| Element | Ionization energy (eV) |
|---|---|
| S | 10.36 |
| Be | 9.32 |
| Tb | 5.86 |
| H | 13.60 |
| Os | 8.44 |
| Ho | 6.02 |
| Er | 6.11 |
| Hf | 6.83 |
| Ar | 15.76 |
| V | 6.75 |